At the PBEsol+DMFT at 600 K with a fixed double counting, paramagnetic level, Ti3Al2O (P4_132) shows a DMFT-calculated electronic gap of the paramagnet of 0.0 eV, a DMFT quasiparticle mass enhancement m*/mb of 1.20, a γ per formula unit (DMFT) of 7.0 mJ/(mol K²), a DMFT instantaneous local magnetic moment of 1.6 μ_B and a DMFT local moment m_loc on long timescales of 0.12 μ_B.
At the r2SCAN+DMFT at 600 K with a fixed double counting, paramagnetic level, VPdGe (I-4m2) (double counting: fixed, bands: r2scan, kelvin: 600) shows a DMFT-calculated electronic gap of the paramagnet of 0.0 eV, a maximum persistent local moment μ_loc (one Cartesian component, paramagnetic DMFT) of 1.33 μ_B and a largest equal-time local moment along one axis in DMFT of 2.24 μ_B.
According to PBEsol+DMFT at 600 K with a fixed double counting, paramagnetic, NiPd6Sn (Fm-3m) (double counting: fixed, bands: pbesol, kelvin: 600) has a DMFT-calculated electronic gap of the paramagnet of 0.0 eV, a maximum persistent local moment μ_loc (one Cartesian component, paramagnetic DMFT) of 0.70 μ_B and a largest equal-time local moment along one axis in DMFT of 1.07 μ_B.
At the r2SCAN+DMFT at 600 K with J = 0.89 eV and a fixed double counting, paramagnetic level, Ti15MnC8 (R3m) (j: 0.89, double counting: fixed, bands: r2scan, kelvin: 600) shows a DMFT-calculated electronic gap of the paramagnet of 0.0 eV, a DMFT quasiparticle mass enhancement m*/mb of 1.34, a maximum persistent local moment μ_loc (one Cartesian component, paramagnetic DMFT) of 1.08 μ_B and a largest equal-time local moment along one axis in DMFT of 2.29 μ_B.
At the PBEsol+DMFT at 600 K with a fixed double counting, paramagnetic level, SmRhGe3 (I4mm) (double counting: fixed, bands: pbesol, kelvin: 600) (remark: 4f levels left out; 4f moments left out) shows a DMFT-calculated electronic gap of the paramagnet of 0.0 eV, a DMFT quasiparticle mass enhancement m*/mb of 1.03, a γ per formula unit (DMFT) of 3.8 mJ/(mol K²), a DMFT local moment m_loc on long timescales of 0.02 μ_B and a DMFT instantaneous local magnetic moment of 1.167 μ_B.
According to PBEsol+DMFT at 600 K with a fixed double counting, paramagnetic, Li2CoSn5 (I-42d) (double counting: fixed, bands: pbesol, kelvin: 600) has a DMFT-calculated electronic gap of the paramagnet of 0.0 eV, a DMFT quasiparticle mass enhancement m*/mb of 4.31, a γ per formula unit (DMFT) of 56.0 mJ/(mol K²), a maximum persistent local moment μ_loc (one Cartesian component, paramagnetic DMFT) of 1.02 μ_B and a largest equal-time local moment along one axis in DMFT of 1.50 μ_B.
At the PBEsol+DMFT at 600 K with U = 12 eV, paramagnetic level, hexagonal barium cobaltate (u: 12.0, double counting: following, kelvin: 600) shows a DMFT-calculated electronic gap of the paramagnet of 0.0 eV, a maximum persistent local moment μ_loc (one Cartesian component, paramagnetic DMFT) of 1.00 μ_B and a largest equal-time local moment along one axis in DMFT of 1.59 μ_B.
According to PBEsol+DMFT at 600 K with a fixed double counting, paramagnetic, LiIrSn4 (I4/mcm) has a DMFT-calculated electronic gap of the paramagnet of 0.0 eV, a DMFT quasiparticle mass enhancement m*/mb of 1.03, a γ per formula unit (DMFT) of 3.9 mJ/(mol K²), a largest equal-time local moment along one axis in DMFT of 1.24 μ_B and a maximum persistent local moment μ_loc (one Cartesian component, paramagnetic DMFT) of 0.07 μ_B.
At the PBEsol+DMFT at 600 K with a fixed double counting, paramagnetic level, MgNi2Bi4 (Cmcm) shows a DMFT-calculated electronic gap of the paramagnet of 0.0 eV, a DMFT quasiparticle mass enhancement m*/mb of 1.11, a γ per formula unit (DMFT) of 8.2 mJ/(mol K²), a largest equal-time local moment along one axis in DMFT of 0.94 μ_B and a maximum persistent local moment μ_loc (one Cartesian component, paramagnetic DMFT) of 0.04 μ_B.
At the PBEsol+DMFT at 600 K with a fixed double counting, paramagnetic level, Nb3CrFe2C (Fd-3m) (double counting: fixed, bands: pbesol, kelvin: 600) shows a DMFT-calculated electronic gap of the paramagnet of 0.0 eV, a DMFT quasiparticle mass enhancement m*/mb of 1.60, a γ per formula unit (DMFT) of 53.5 mJ/(mol K²), a maximum persistent local moment μ_loc (one Cartesian component, paramagnetic DMFT) of 0.72 μ_B and a largest equal-time local moment along one axis in DMFT of 2.15 μ_B.
According to PBEsol+DMFT at 600 K with a fixed double counting, paramagnetic, Mn2Al (I4/mmm) has a DMFT-calculated electronic gap of the paramagnet of 0.0 eV, a largest equal-time local moment along one axis in DMFT of 3.08 μ_B and a DMFT local moment m_loc on long timescales of 2.65 μ_B.
At the PBEsol+DMFT at 600 K with a fixed double counting, paramagnetic level, Ba2Mn3Sb2O2 (I4/mmm) shows a DMFT-calculated electronic gap of the paramagnet of 0.0 eV, a largest equal-time local moment along one axis in DMFT of 4.72 μ_B and a maximum persistent local moment μ_loc (one Cartesian component, paramagnetic DMFT) of 4.69 μ_B.
According to PBEsol+DMFT at 600 K with U = 5 eV, paramagnetic, cubic perovskite strontium ferrate(IV) (Pm-3m) (u: 5.0, double counting: following, bands: pbesol, kelvin: 600) has a DMFT-calculated electronic gap of the paramagnet of 0.0 eV, a maximum persistent local moment μ_loc (one Cartesian component, paramagnetic DMFT) of 3.61 μ_B and a largest equal-time local moment along one axis in DMFT of 3.78 μ_B. As measured, SrFeO3 (Pm-3m) has a band gap of 0.0 eV (film, ellipsometry).
According to r2SCAN+DMFT at 600 K with a fixed double counting, paramagnetic, L10 TiGa (P4/mmm) (double counting: fixed, bands: r2scan, kelvin: 600) has a DMFT-calculated electronic gap of the paramagnet of 0.0 eV, a DMFT quasiparticle mass enhancement m*/mb of 1.24, a maximum persistent local moment μ_loc (one Cartesian component, paramagnetic DMFT) of 0.17 μ_B and a largest equal-time local moment along one axis in DMFT of 1.58 μ_B.
At the r2SCAN+DMFT at 600 K with a fixed double counting, paramagnetic level, Mn2AlC (P6_3/mmc) (double counting: fixed, bands: r2scan, kelvin: 600) shows a DMFT-calculated electronic gap of the paramagnet of 0.0 eV and a largest equal-time local moment along one axis in DMFT of 2.24 μ_B.
According to r2SCAN+DMFT at 600 K with a fixed double counting, paramagnetic, V6C5 (P3_112) has a DMFT-calculated electronic gap of the paramagnet of 0.0 eV, a DMFT quasiparticle mass enhancement m*/mb of 1.18, a γ per formula unit (DMFT) of 13.8 mJ/(mol K²), a largest equal-time local moment along one axis in DMFT of 1.72 μ_B and a maximum persistent local moment μ_loc (one Cartesian component, paramagnetic DMFT) of 0.10 μ_B. Experiment gives V6C5 (phase not stated) a band gap of 0 eV (metallic, no gap).
At the r2SCAN+DMFT at 600 K with a fixed double counting, paramagnetic level, NiPd6Sb (Fm-3m) (double counting: fixed, bands: r2scan, kelvin: 600) shows a DMFT-calculated electronic gap of the paramagnet of 0.0 eV, a maximum persistent local moment μ_loc (one Cartesian component, paramagnetic DMFT) of 0.80 μ_B and a largest equal-time local moment along one axis in DMFT of 1.04 μ_B.
At the r2SCAN+DMFT at 600 K with a fixed double counting, paramagnetic level, skutterudite FeAs3 (double counting: fixed, bands: r2scan, kelvin: 600) shows a DMFT-calculated electronic gap of the paramagnet of 0.0 eV, a maximum persistent local moment μ_loc (one Cartesian component, paramagnetic DMFT) of 0.81 μ_B and a largest equal-time local moment along one axis in DMFT of 1.72 μ_B.